- tetragonal potassium hexafluoroantimonate (space group P4₂/mcm): r²SCAN average electron effective mass 0.93 m₀
- Ta₂IrGe₂ (space group P4/mbm): MS0 (remark: doubtful: it includes the strain energy of another functional's geometry) formation energy -0.23 eV atom⁻¹
- B6P (space group R-3m), C on P's site: r2SCAN with HSE06 band edges (0/-1) thermodynamic transition level above the valence band edge 0.14 eV, (0/-1) thermodynamic transition level below the conduction band edge 3.08 eV
- HfPd₅Bi₂ (space group I4/mmm): r²SCAN D_calc 11.22 g/cm^3, signed distance to the hull of all other phases (positive above) 26 meV/atom, N(E_F) 0.30 per eV per atom
- Mn₂Al (space group I4/mmm): r2SCAN+rVV10 density of states within about 0.4 eV of the Fermi energy 0.777 states/eV per atom
- ScGaSn (space group Cmcm): r²SCAN Ga quadrupolar coupling magnitude 2.07 MHz, highest Ga NQR frequency 1.04 MHz, EFG tensor eigenvalue V_zz for Sn 20.0 ×10²¹ V/m², η_Q(Sn) 0.59
- Sr₂BiIrO₆ (space group R3̄): r²SCAN number of electrons in occupied 6s states per Bi atom 1.7, Bi 6s-band center vs. VBM (occupied states) -8.99 eV, number of electrons in occupied 6p states per Bi atom 1.3, Bi 6p-band center vs. VBM (occupied states) -5.28 eV, number of electrons in occupied 5d states per Ir atom 6.4, Ir 5d-band center vs. VBM (occupied states) -4.42 eV
- nitrogen (space group P6₃/mmc), at 0.5 GPa: r2SCAN+D3(BJ) lowest Γ-point phonon frequency excluding acoustic modes (imaginary reported as negative) -53.88 cm-1
- 1T-titanium diselenide, no spin: r2SCAN+rVV10 theoretical bandgap 0.00 eV [expt.: TiSe2 (1T, normal state (1x1x1), P-3m1): band gap = 0.08 eV (300 K, ARPES)]
- Ba₂ZnAl₂ (space group Immm): r²SCAN partial DOS of Ba 5d states at E_F per eV and Ba atom 0.64, partial DOS of Zn 3d states at E_F per eV and Zn atom 0.011, partial DOS of Al 3p states at E_F per eV and Al atom 0.57
- BiAl₂Se₄ (space group P4/nnc), S at the Se position (SSe), in the growth that favours it most: r2SCAN+rVV10 with HSE06 band edges formation energy at the VBM for charge state 0 0.07 eV
- C₈H₄N₂S₂ (space group P2₁/c), at 1.5 GPa: HSE06+D3 theoretical E_g (direct) 3.760 eV, hole effective mass m_h* harmonically averaged over directions 2.273 m₀
- BaSr₃Zn₂ (space group C2/m): r²SCAN E_coh 1.84 eV atom⁻¹, D_calc 3.45 g/cm^3
- Ga2Si2O7 (space group P21/c): r²SCAN net spin moment 0.00 μB/atom
- Hf₂Co₃Ru (space group R3̄m): r2SCAN with spin–orbit coupling orbital contribution to the Ru magnetic moment with spins oriented along the c axis 0.044 μB, orbital contribution to the Co magnetic moment with spins oriented along the c axis 0.088 μB, orbital moment per Co atom (M ∥ a) 0.104 μB
- Ba₃AuIn₃Ge₂ (space group P6̄2m): r²SCAN real permittivity ε′ at 633 nm -3.7, optical dielectric constant (imaginary part, 633 nm) 24
- Mg₂TeSe (space group P3m1), H in an interstitial position (Hᵢ), in the growth that favours it most: r2SCAN+rVV10 with HSE06 band edges formation energy at the VBM for charge state +1 0.71 eV, formation energy at the VBM for charge state -1 3.36 eV
- Sc2OSeF2 (space group R-3m): SevenNet-l3i5 (machine-learned potential) lowest Γ-point phonon frequency excluding acoustic modes (imaginary reported as negative) 58.35 cm-1
- Cu₃GaAl₂Se₆(111) slab (space group C2), 3 Se termination above 3 Al, 3 Se and Ga₂Al, from the bulk band edges: r²SCAN CBM depth below vacuum 4.20 eV
- Ba₂MgSeO₆ (space group Fm3̄m): r2SCAN+D4 (remark: without LO-TO splitting) highest-frequency Γ mode without LO–TO splitting 676 cm-1
- Ca3In2As4 (space group Pnnm), Ca on In's site: r2SCAN+rVV10 with HSE06 band edges (0/-1) thermodynamic transition level above the valence band edge 0.01 eV, (0/-1) thermodynamic transition level below the conduction band edge 0.86 eV
- W₅Mo₂Te₁₄ (space group Ama2): r2SCAN+rVV10 volume per atom 27.0 Å^3/atom
- Zr₅Rh₃ (space group P6₃/mcm): r²SCAN mean Bader charge on zirconium atoms 1.26 e, mean Bader charge on rhodium atoms -2.10 e
- CuInS₂(110) covered by BiAlO₃(112̄0): r2SCAN+rVV10 with HSE06 band edges VBO (BiAlO₃ − CuInS₂) -2.18 eV, CBO (BiAlO₃ − CuInS₂) 0.315 eV
- Ho₃In₅ (space group Cmcm): r²SCAN volume-specific absorption cross-section σ_abs/V of a small sphere in H₂O (400–700 nm) 16 μm²/μm³, volume-specific absorption cross-section σ_abs/V of a small sphere in H₂O (700–1350 nm) 5.3 μm²/μm³
- Hg₄CdSe₂Te₃ (space group Imm2), -0.5% biaxial strain in the (010) plane: Stillinger-Weber (force field) total energy per atom referenced to zero strain 0.356 meV/atom, mean in-plane stress σ_∥ (positive = tensile) -0.360 GPa
- titanium digermanide (space group P2₁/m): GGA-PBEsol volume per atom 15.7 Å^3/atom [expt.: TiGe2 (Fddd): volume = 15.97 Å³/atom (diffraction)]
- stannite Cu₂HgSnSe₄: HSE theoretical bandgap 0.29 eV [expt.: band gap = 0.17 eV (tetragonal)]
- La₃PtIn (space group C2/m): r²SCAN EFG tensor eigenvalue V_zz for In 7.09 ×10²¹ V/m², η_Q(In) 0.07, In quadrupolar coupling magnitude 132 MHz, highest In NQR frequency 22.0 MHz
- LaCu₂Al₃ (space group Cmcm): r²SCAN Cu quadrupolar coupling magnitude 8.96 MHz, highest Cu NQR frequency 4.61 MHz
- Cd₄Zn₂SeS₃Te₂ (space group C2), -4.5% biaxial strain in the (001) plane: AM05 theoretical E_g (direct) 0.606 eV
- K3SmTb2O6 (space group C2/m): r²SCAN energy separation between the two highest valence bands 0.00 eV